## monoclinic HfO2 (#14), at 2 gigapascals
PET-OMAD-S (machine-learned potential) results
lowest zone-center optical phonon frequency (negative if imaginary): 130.8 cm⁻¹
direction-averaged CLTE at 300 K: 9.530 10⁻⁶/K
thermodynamic Grüneisen parameter γ_th at 300 K: 1.541
molar heat capacity at constant pressure and 300 K: 57.45 J/(mol K)
entropy (298.15 K): 55.47 J/(mol K)
experiment: HfO2 (P21/c) at ambient pressure: heat capacity 60.3 J/(mol K) (298.15 K, evaluated compilation); HfO2 (monoclinic, P21/c) at ambient pressure: linear thermal expansion coefficient 6.45 10⁻⁶/K (298 to 1973 K), standard entropy 14.18 cal/(mol K) (298 K)

## DyPdSb (#186)
DFT-r2SCAN results
remark: 4f levels left out
energy above the convex hull: 62 meV/atom
DOS at the Fermi level: 0.08 per eV per atom
band value of the electronic specific heat coefficient: 0.54 mJ/(mol K²)
density ρ: 9.68 g/cm^3
ΔH_f (incl. SOC): -1.196 eV/atom

## InSe (Pnnm)
DFT-r2SCAN results
thermodynamic Grüneisen parameter γ_th at 300 K: 0.222
molar heat capacity at constant pressure and 300 K: 48.14 J/(mol K)
entropy (298.15 K): 82.94 J/(mol K)
experiment: InSe (phase not stated): heat capacity 12.023 cal/(mol K) (298 K), standard entropy 19.5 cal/(mol K) (298 K)

## Pd4CuGaAs (#123)
DFT-r2SCAN results
energy above the convex hull: 33 meV/atom
cohesive energy E_c: 4.14 eV/atom
DOS at the Fermi level: 0.39 per eV per atom
band value of the electronic specific heat coefficient: 6.37 mJ/(mol K²)
density ρ: 10 g/cm^3

## V9InSn2 (#63)
PBEsol+DMFT at 600 K with a fixed double counting results
magnetic-ion PDOS normalized to the total DOS at the poorer DMFT gap edge (0 when the gap is absent or determined by a wide band): 0.00 %
electronic heat capacity coefficient by DMFT: 43 mJ/(mol K²)

## ZrSiSb2 (Pm)
DFT-r2SCAN results
energy above the convex hull: 56 meV/atom
cohesive energy E_c: 4.30 eV/atom
DOS at the Fermi level: 0.05 per eV per atom
band value of the electronic specific heat coefficient: 0.44 mJ/(mol K²)
density ρ: 6.70 g/cm^3
ΔH_f (incl. SOC): -0.434 eV/atom

## CoV4S8 (#194)
DFT-r2SCAN results
energy above the convex hull: 42 meV/atom
cohesive energy E_c: 4.64 eV/atom
DOS at the Fermi level: 0.05 per eV per atom
band value of the electronic specific heat coefficient: 1.6 mJ/(mol K²)
density ρ: 4.10 g/cm^3

## ZrCoSiH (#129)
DFT-r2SCAN results
energy above the convex hull: 0.0 meV/atom
cohesive energy E_c: 5.07 eV/atom
DOS at the Fermi level: 0.34 per eV per atom
band value of the electronic specific heat coefficient: 3.20 mJ/(mol K²)
density ρ: 6.49 g/cm^3

## LaAu6In (Pmm2)
DFT-r2SCAN results
energy above the convex hull: 97 meV/atom
cohesive energy E_c: 3.76 eV/atom
DOS at the Fermi level: 0.36 per eV per atom
band value of the electronic specific heat coefficient: 6.80 mJ/(mol K²)
density ρ: 14.2 g/cm^3
ΔH_f (incl. SOC): -0.405 eV/atom

## Na2ZnSiO4 (#7)
DFT-r2SCAN results
50 K vibrational entropy: 10.4 J/(mol K)
100 K vibrational entropy: 40.8 J/(mol K)
200 K vibrational entropy: 104.8 J/(mol K)
298 K vibrational entropy: 158.4 J/(mol K)
600 K vibrational entropy: 274.4 J/(mol K)
1000 K vibrational entropy: 370.4 J/(mol K)

## Ta3FeCo7Sn (#160), at 3 gigapascals
PBEsol+DMFT results
Sommerfeld coefficient: 58.46 mJ/(mol K²)

## BaAg2GaGe (#129)
DFT-r2SCAN results
energy above the convex hull: 88 meV/atom
cohesive energy E_c: 3.21 eV/atom
DOS at the Fermi level: 0.50 per eV per atom
band value of the electronic specific heat coefficient: 5.85 mJ/(mol K²)
density ρ: 7.09 g/cm^3